Pt
First electron affinity: 205 kJ/mol

Th
First electron affinity: 59 kJ/mol

Cu
First electron affinity: 119 kJ/mol

Te
First electron affinity: 190 kJ/mol